## Ba2PtO3 [Immm]
HSE06 results
computed band gap E_g: 1.70 eV

## CsCl-type ruthenium aluminide
WC+SOC results
computed band gap E_g: 0.00 eV
measured: band gap 0 eV (metallic, no gap)

## GeF3 [P21]
DD-r²SCANH with spin-orbit coupling results
computed band gap E_g: 8.05 eV

## NaCl-type strontia
GW (G0W0 from PBE) results
computed band gap E_g: 4.93 eV
measured: band gap 6.0 eV (NaCl type, approximate)

## zinc-blende ZnS, biaxially strained by -3% in the (001) plane, cell otherwise fixed
GW (G0W0 from PBE) results
computed band gap E_g: 3.64 eV
measured: unstrained ZnS (sphalerite, F-43m): band gap 3.6 eV

## zinc telluride (ZnTe)
vdW-DF-cx results
computed band gap E_g: 1.23 eV
measured: band gap 2.25 eV (cubic, 300 K)

## Na2Be3S4 [P-4m2]
HSE06 results
computed band gap E_g: 3.64 eV

## Ca2ZnN2 [I4/mmm], +0.8% biaxial strain in the (001) plane
PBE results
computed band gap E_g: 0.82 eV
measured: unstrained Ca2ZnN2 (crystalline Ca2ZnN2, I4/mmm): band gap 1.6 eV (powder)

## YRu2Si2 [I4/mmm]
PBEsol results
computed band gap E_g: 0.00 eV

## rock-salt titanium monocarbide, biaxially strained by +2.4% in the (001) plane, cell otherwise fixed
PBE results
computed band gap E_g: 0.00 eV

## PbPtS [R3]
HSE06 results
computed band gap E_g: 0.50 eV

## RbI2Br [Pnma]
HSE06 results
computed band gap E_g: 2.73 eV

## open-framework silicon (Si24) [Cmcm]
PBE results
computed band gap E_g: 0.52 eV
measured: band gap 1.3 eV (orthorhombic o-Si24 (CAS zeolite type), quasidirect, approximate)

## half-Heusler ZrIrAs, start: r²SCAN
GW (G0W0 from r²SCAN) results
computed band gap E_g: 0.91 eV

## NiAs-type IrSn, biaxially strained by +1.6% in the (0001) plane, cell otherwise fixed
PBE results
computed band gap E_g: 0.00 eV

## In4SbN3 [P-43m]
HSE06 results
computed band gap E_g: 0.00 eV